Ni5 Sn3 Sr1 (Cmcm) by DFT-r2SCAN -> absorption of a small sphere in water (400 to 700 nm) 25 μm²/μm³, absorption of a small sphere in water (700 to 1350 nm) 6.0 μm²/μm³
Mn1 Pt1 Ti2 (P4/mmm) by DFT-r2SCAN -> quadrupole coupling size (Mn) 8.92 MHz, highest NQR line (Mn) 2.68 MHz
Ag1 Ga3 La4 (P4/mmm) by DFT-r2SCAN -> states at the Fermi level 0.69 per eV per atom
Au5 Sn1 Sr6 (Immm) by DFT-r2SCAN -> resistivity times mean free path along worst axis 25.2 ×10⁻¹⁶ Ω m²
Al1 Ga1 Sb2 (R3m), Al on the Ga site (Al_Ga), at the allowed chemical potentials that minimize its formation energy by r2SCAN+rVV10 with HSE06 band edges -> formation energy with Fermi level in mid gap 0.03 eV
Nb3Au2/cadmium telluride (001) by DFT-r2SCAN -> interface energy 0.97 J/m²
Hf1 O4 Ti1 (P-1) by DFT-r2SCAN -> density 7.40 g/cm³, cohesive energy 7.28 eV/atom; vs observed: Hf1 O4 Ti1 (Pbcn): density 7.21 g/cm³
LaNi2Cu9 (I41/amd) by DFT-r2SCAN -> width of hyperbolic range 0.00 eV, mean interband ε2 from 800 to 2500 nm 43
B12 O2 Rb1 Sc3 Zr4 (P-6m2) by DFT-r2SCAN -> magnetic moment 0.00 μB per atom
RbAgI2 (Cmcm) by r2SCAN+rVV10 -> formation energy -0.98 eV per atom
F7 K3 Pa1 (Cm) by DFT-r2SCAN -> energy above hull 8 meV/atom, cohesive energy 4.95 eV/atom, density 3.75 g/cm³, formation energy with spin-orbit coupling -3.577 eV/atom
Hg1 Mg1 Te2 (P-4m2), under biaxial strain of -1% in the (001) plane by BLYP -> lowest optical phonon at the zone centre (negative if imaginary) 27.59 cm⁻¹
Hf2Ge3SiN8 (Cm), Sb substituting for Ge (3-fold site), 1 in 6 by DFT-HSE06 (remark: doubtful: it includes the strain energy of another functional's geometry) -> substitution energy 2.40 eV
C2 Mo2 Nb1 (R-3m) by DFT-PBEsol -> volume 11.8 Å³ per atom
V8Rh (I4/mmm), neutral Rh-on-V antisite (next to 8 V), 27-atom cell by DFT-r2SCAN -> density of states within about 0.4 eV of the Fermi level 0.956 states/eV per atom
Ge6 Hf2 Nb1 (C222) by DFT-r2SCAN -> electrons per atom (filled shells, Hf 5d) 3.3, band centre from the Fermi level (filled shells, Hf 5d) -2.55 eV, electrons per atom (filled shells, Nb 4d) 4.4, band centre from the Fermi level (filled shells, Nb 4d) -2.23 eV, electrons per atom (filled shells, Ge 4s) 1.4, band centre from the Fermi level (filled shells, Ge 4s) -8.40 eV
Pd8SnBi2 (C2/m) by DFT-r2SCAN -> states at the Fermi level 0.40 per eV per atom
Hf1 N2 Ti1 (R-3m) by DFT-r2SCAN -> mass that the first step takes up as Ni 11.5 %
Li8Cu (I4/mmm) by PET-OMat-S (machine-learned potential) (remark: without LO-TO splitting) -> highest zone-center phonon 369 cm⁻¹
A-type Pr2O3 by DFT-r2SCAN -> bulk over shear modulus 2.85, longitudinal sound speed 5.28 km/s, transverse sound speed 2.58 km/s, mean sound speed 2.90 km/s, Debye temperature 343 K, minimum lattice thermal conductivity 0.92 W/(m K)
Hf1 Ni1 (101) surface (Pnma), nonmagnetic calculation by DFT-r2SCAN -> work function 3.21 eV
Np1 O12 Yb6 (R-3) by DFT-r2SCAN -> nearest neighbours (Np–O) 2.06 Å, nearest neighbours (Yb–O) 2.17 Å
C8H24AlGe2P (P-1) by r2SCAN+rVV10 -> formation energy -0.17 eV per atom
Br13 Cs4 La6 Os1 (P-1) by r2SCAN+rVV10 -> electrons per atom (filled shells, Cs 5p) 6.0, band centre from the valence band top (filled shells, Cs 5p) -10.98 eV, electrons per atom (filled shells, La 5d) 1.9, band centre from the valence band top (filled shells, La 5d) -3.08 eV, electrons per atom (filled shells, La 4f) 0.2, band centre from the valence band top (filled shells, La 4f) -3.06 eV
Cu1 Nb2 O6 (P-1) by DFT-r2SCAN -> volume 12.4 Å³ per atom; vs observed: Cu1 Nb2 O6 (Pbcn): volume 11.26 Å³/atom (diffraction)
Cd4Zn2Se2Te3S (P1), +2% biaxial strain in the (100) plane by DFT-r2SCAN -> energy relative to the unstrained cell 6.447 meV/atom, mean in-plane stress, positive in tension 1.738 GPa
Cd1 Cs1 Se3 Y1 (Cmcm), temp. 600 K by r2SCAN+rVV10 -> frequency below which heat is carried in 100 nm grains (50%) 47 cm-1, frequency below which heat is carried in 100 nm grains (90%) 147 cm-1
As1 Ir1 Se1 (Pca21) by DFT-HSE06 -> calculated band gap 1.93 eV
B5N4P (I-4m2) by PET-OMAD-S (machine-learned potential) -> formation energy -0.91 eV per atom
Ni2 Sr1 (C2/m) by DFT-r2SCAN -> bulk modulus 68 GPa
B2 In3 Rh6 Sn2 (P-62m), neutral Sn on the In site (Sn_In), 26-atom supercell by DFT-r2SCAN -> density of states within about 0.4 eV of the Fermi level 0.302 states/eV per atom
Cr1 Ru1 Ta1 Ti1 (P4mm) by DFT-r2SCAN -> reflectance (450 nm) 58 %, reflectance (550 nm) 55 %, reflectance (633 nm) 52 %, reflectance (650 nm) 52 %